Simulation summary

crystal & space group & case & method & remark & result & measured \\
\hline
rhombohedral ordered Ga$_{0.25}$Al$_{1.75}$O$_{3}$ & R$\bar{3}$ & magnesium at the aluminum position, Wyckoff site 18f, x = 0.0, y = 0.5, z = 0.15 & r²SCAN with HSE06 band edges & further charges may be stable & emission width at 300 K (electron capture at charge 0) 0.80 eV & - \\
LiFeCl4 & I-4 & - & PBEsol & - & hole mass (harmonic mean over directions) 2.057 m_e; shear modulus (Hill average) 3.05 GPa; Young's modulus (Hill average) 7.68 GPa; elastic constant C11 7.79 GPa; elastic constant C12 1.87 GPa; elastic constant C13 5.59 GPa & - \\
monoclinic LaSe$_{2}$H$_{2}$Cl & P2$_{1}$/m & - & r²SCAN & - & electron effective mass 1.40 m_e & - \\
orthorhombic DySBr & Pmmn & - & r²SCAN+rVV10 & - & elastic constant (C44) 9.9 GPa; elastic constant (C55) 15.0 GPa; elastic constant (C66) 25.6 GPa & - \\
monoclinic Ir$_{3}$Ba$_{2}$O$_{8}$ & C2/m & - & MACE-MPA-0 (machine-learned potential) & - & shear modulus (Hill average) 25.80 GPa; Young's modulus (Hill average) 71.31 GPa; Poisson's ratio (Hill average) 0.382; longitudinal speed of sound in a polycrystal 4.108 km/s; transverse speed of sound in a polycrystal 1.796 km/s; elastic Debye temperature 241.4 K & - \\
NbO-type WN & - & - & r²SCAN & - & resistivity at 300 K 19 μΩ cm & - \\
SOCl2 & P21/c & at 4 GPa & HSE06+D3 & - & calculated band gap 4.9 eV & - \\
rhombohedral Hf$_{7}$Cd$_{2}$O$_{16}$ & R$\bar{3}$ & - & r²SCAN & - & volume 12 Å³/atom & - \\
orthorhombic Cr$_{3}$C$_{2}$ & - & - & OFR2 & - & isotropic shear modulus 177 GPa; isotropic Young's modulus 451 GPa; isotropic Poisson's ratio 0.275; elastic constant C11 498 GPa; elastic constant C12 226 GPa; elastic constant C13 236 GPa & shear modulus 182 GPa (polycrystal, ultrasonic interferometry), Young's modulus 386 GPa (Cr3C2 type), Poisson's ratio 0.22 (orthorhombic) \\
AlPAs (As fraction 0.108) & F$\bar{4}$3m & disordered solid solution & r²SCAN & - & mixing energy 2.0 meV/atom; interaction parameter 0.041 eV per shared site; density 2.50 g/cm³; volume above Vegard's law -0.1 % & - \\
YZr2N3 & I4/mmm & +1% biaxial strain in the (001) plane, other dimensions held & HSE06 & - & lowest optical phonon at the zone centre (negative if imaginary) 178.0 cm⁻¹ & - \\
In0.3125Ga0.6875P0.5625Sb0.4375/In0.875Al0.125As0.1875P0.8125 on InP(001) & - & - & HSE06 + SOC & - & electron barrier from the first layer into the second -0.162 eV; hole barrier from the first layer into the second 0.622 eV; calculated first layer's gap 0.947 eV; calculated second layer's gap 1.41 eV & - \\